| formula | unit cell volume, experimental |
|---|---|
| BaAg2GeSe4 (I222, 16 atoms per cell, diffraction) | 423.1 Å³, or 26.44 Å³ per atom |
| Pb (Fm-3m, 4 atoms per cell, 298 K, diffraction) | 121.3 Å³, or 30.32 Å³ per atom |
| TiN (fcc, Fm-3m, 8 atoms per cell) | 76.55 Å³, or 9.57 Å³ per atom |
| Ag5GeO4 (P21/c, Z = 4, diffraction) | 582.6 Å³, or 14.56 Å³ per atom |
| C7H11NO4 (P21, Z = 2, 100 K, diffraction) | 372.3 Å³, or 8.09 Å³ per atom |
| Pa (tetragonal, I4/mmm, 2 atoms per cell) | 49.63 Å³, or 24.82 Å³ per atom |
| SiO2 (α-cristobalite, P41212, Z = 4) | 171.2 Å³, or 14.27 Å³ per atom |
| C7H8CuIN2O (P-1, 40 atoms per cell, 153 K, diffraction) | 447.3 Å³, or 11.18 Å³ per atom |
| La2H3Se (P-3m1, 6 atoms per cell, powder, 298 K, neutron diffraction) | 103.3 Å³, or 17.21 Å³ per atom |
| SiF4 (I-43m, Z = 2, 128 K) | 158.3 Å³, or 15.83 Å³ per atom |
| KNbO3 (perovskite, Pm-3m, Z = 1) | 64.48 Å³, or 12.90 Å³ per atom |
| Ta3Si (PTi3 type, P42/n, Z = 8) | 537.7 Å³, or 16.80 Å³ per atom |
| Rb3PdF5 (Rb3PdF5 type, P4/mbm, 18 atoms per cell) | 362.2 Å³, or 20.12 Å³ per atom |
| NdBi2BrO4 (P4/mmm, 8 atoms per cell, diffraction) | 142.2 Å³, or 17.78 Å³ per atom |
| Zr2Fe (Fd-3m, Z = 32, diffraction) | 1789 Å³, or 18.64 Å³ per atom |
| InP (zincblende, F-43m, Z = 4, 298 K) | 202 Å³, or 25.24 Å³ per atom |
| Mo5Si3 (D8m, I4/mcm, 32 atoms per cell) | 447.9 Å³, or 14.00 Å³ per atom |
| PrPt2 (MgCu2 type, Fd-3m, Z = 8) | 458.5 Å³, or 19.10 Å³ per atom |
| CaO (cubic, Fm-3m, Z = 4, powder, 298 K, X-ray diffraction) | 111.3 Å³, or 13.91 Å³ per atom |
| Sr2CoOsO6 (double perovskite, I4/m, 20 atoms per cell) | 244.9 Å³, or 12.24 Å³ per atom |
| Fe2AlB2 (Cmmm, Z = 2, neutron powder diffraction) | 92.55 Å³, or 9.26 Å³ per atom |
| Zn2SiO4 (S1_3 type, R-3, hexagonal axes, 126 atoms per cell) | 1578 Å³, or 12.52 Å³ per atom |
| Ag2Pd3S (P4132, Z = 4, single crystal, 293 K, single-crystal X-ray diffraction) | 377.8 Å³, or 15.74 Å³ per atom |
| V3Si (Pm-3n, Z = 2, diffraction) | 104.2 Å³, or 13.03 Å³ per atom |